[r²SCAN+SOC] NiPtIrZr (Pmmm, No. 47) (remark: doubtful: the cells may be in different spin or electronic states, so their differences needn't come from the stated change): average DOS within approximately ±0.2 eV of the Fermi level = 0.476 states/eV per atom
[PBEsol] Pd2HgCu3 (P4/mmm): average DOS within approximately ±0.2 eV of the Fermi level = 0.285 states/eV per atom, elastic modulus C11 = 160.2 GPa, elastic modulus C12 = 167.5 GPa, elastic modulus C13 = 139.9 GPa, elastic modulus C33 = 216.7 GPa, elastic modulus C44 = 76.97 GPa
[r2SCAN] Co2HfSi2 (I4/mmm), -3% biaxial strain in the (100) plane: average DOS within approximately ±0.2 eV of the Fermi level = 0.466 states/eV per atom, direction-averaged Drude plasma frequency = 4.536 eV, directionally averaged resistivity–mean free path product = 12.75 10⁻¹⁶ Ω m², strain energy = 30.24 meV atom⁻¹, half-trace of the in-plane stress tensor (compression negative) = -12.92 GPa
[MGGAC] ZrSeTe (P3m1, No. 156), biaxial ε_∥ = +2.4%, (0001) plane: average DOS within approximately ±0.2 eV of the Fermi level = 0.119 states/eV per atom
[SCAN] ordered Mg0.6Zn0.4 (P-3m1, No. 164): average DOS within approximately ±0.2 eV of the Fermi level = 0.215 states/eV per atom
[r2SCAN] In2BaO2 (I4_1/amd, No. 141): average DOS within approximately ±0.2 eV of the Fermi level = 0.523 states/eV per atom
[HSE06] Ga3Ru2Sr (P6/mmm, No. 191), lattice fixed to that of CaRu2Ga3: average DOS within approximately ±0.2 eV of the Fermi level = 0.408 states/eV per atom
[HSE12s] Sn3Si6C (Imm2, No. 44), biaxially strained by +3% in the (001) plane, cell otherwise fixed: average DOS within approximately ±0.2 eV of the Fermi level = 0.094 states/eV per atom, strain energy = 22.20 meV atom⁻¹, half-trace of the in-plane stress tensor (compression negative) = 5.186 GPa
[LDA] Sn2Sr (P-3m1, No. 164): average DOS within approximately ±0.2 eV of the Fermi level = 0.113 states/eV per atom
[r²SCAN+SOC] Ni3Sb (Pm-3m): average DOS within approximately ±0.2 eV of the Fermi level = 0.855 states/eV per atom
[mBEEF] TiCoAl (Cmcm), (001) surface, 6.0 Å film: average DOS within approximately ±0.2 eV of the Fermi level = 0.804 states/eV per atom
[OFR2] HfMo3 (P4/mmm): average DOS within approximately ±0.2 eV of the Fermi level = 0.740 states/eV per atom, mean Fermi speed = 6.049 10⁵ m/s
[rev-vdW-DF2] W2ZrS2Se4 (P3m1): average DOS within approximately ±0.2 eV of the Fermi level = 0.186 states/eV per atom
[PBEsol] RuCuCe2Si2 (P-4m2, No. 115), biaxial ε_∥ = +1.5%, (001) plane (remark: doubtful): average DOS within approximately ±0.2 eV of the Fermi level = 2.396 states/eV per atom
[r2SCAN] Nb5Ag (Cmmm), +1.6% uniaxial strain along [001]: average DOS within approximately ±0.2 eV of the Fermi level = 0.912 states/eV per atom, strain energy = 2.112 meV atom⁻¹, stress along the uniaxial loading direction (positive for tension) = 2.260 GPa
[r2SCAN] CuAgLa2 (Amm2, No. 38): average DOS within approximately ±0.2 eV of the Fermi level = 0.878 states/eV per atom, mean Fermi speed = 3.006 10⁵ m/s
[PBEsol+SOC] PtSnS2Te2 (P3m1): average DOS within approximately ±0.2 eV of the Fermi level = 0.271 states/eV per atom
[vdW-DF-C09] TaNbPd3 (P4mm), on the lattice of TaNbNi3: average DOS within approximately ±0.2 eV of the Fermi level = 0.674 states/eV per atom
[HSE12s] CaLaMg4Cu4 (P-1), on the lattice of CaScMg4Cu4: average DOS within approximately ±0.2 eV of the Fermi level = 0.429 states/eV per atom
[HSEsol] Nb2C (P-3m1, No. 164), biaxial ε_∥ = -1%, (11-20) plane: average DOS within approximately ±0.2 eV of the Fermi level = 0.234 states/eV per atom, mean Fermi speed = 3.960 10⁵ m/s, strain energy = 4.180 meV atom⁻¹, half-trace of the in-plane stress tensor (compression negative) = -5.191 GPa
[PBEsol] NbV (Cmmm, No. 65): average DOS within approximately ±0.2 eV of the Fermi level = 1.539 states/eV per atom, mean Fermi speed = 4.155 10⁵ m/s, Hill-averaged shear modulus G_H = 28.76 GPa, VRH Young's modulus = 82.01 GPa, VRH Poisson's ratio = 0.426, longitudinal wave velocity of the polycrystalline aggregate = 5.338 km s⁻¹; vs lab value: NbV (alloy, Im-3m): shear modulus = 39.7 GPa (Hill average of constants from in-situ neutron diffraction), Young's modulus = 109.7 GPa (Hill average of constants from in-situ neutron diffraction), Poisson's ratio = 0.381 (Hill average of constants from in-situ neutron diffraction)
[r²SCAN+D3(BJ)-ATM] ZnAuLaAs2 (P3m1, No. 156): average DOS within approximately ±0.2 eV of the Fermi level = 0.043 states/eV per atom
[LDA] NbTaCSe2 (P3m1, No. 156): average DOS within approximately ±0.2 eV of the Fermi level = 0.180 states/eV per atom
[r2SCAN] GaPt2Fe (I4/mmm, No. 139), ε = +2% along [001], all other strain components zero: average DOS within approximately ±0.2 eV of the Fermi level = 0.345 states/eV per atom, mean Fermi speed = 6.400 10⁵ m/s, near-E_F spin polarization = -35.11 %, highest spin magnetic moment among all atomic sites = 3.150 μB